First-principles data

compound & symmetry & system & theory & result & experiment \\
\hline
VMgO$_3$(010) slab & Cmcm & - & r2SCAN & specific surface energy 0.88 J/m^2 & - \\
nitrogen & R-3c & - & HSE06 & theoretical bandgap 9.63 eV & N2 (Pa-3): optical gap 8.5 eV (film, 6 K, VUV absorption) \\
BiSbSeTe$_2$ & Cm & ultrathin sheet, 1L & r²SCAN+D3(BJ) & cleavage energy 0.31 J/m^2 & - \\
moncheite (platinum ditelluride) & - & - & r²SCAN+rVV10 & elongation of the equilibrium crystal habit 1; degree of flatness of the equilibrium particle shape 2.818; dominant facet family's share of the equilibrium crystal shape (ECS) area 41 %; Wulff-averaged surface energy 0.50 J/m^2; energy of formation of a 5 nm nanocrystal -0.307 eV/atom; degree of sphericity of the equilibrium crystal habit 0.78 & - \\
Zr3Pd & Pm-3n & - & PBEsol & electronic density of states near the Fermi level (within about 0.2 eV) 1.227 states/eV per atom; Hill shear modulus 29.32 GPa; E$_{VRH}$ 81.61 GPa; C11 207.1 GPa; C12 84.41 GPa; C44 17.00 GPa & - \\
FeVO4·H2O & P-1 & - & r²SCAN+U and HSE06 & static relative permittivity 11.9 & - \\
Hg$_3$ZnTe$_4$ & P-43m & - & LDA & lowest optical phonon frequency at Γ (imaginary shown as negative) 20.30 cm-1 & - \\
InAgBr$_2$I$_2$ & P1 & - & r2SCAN & direction-averaged optical dielectric constant 3.662; static refractive index n(0) averaged over directions 1.913 & - \\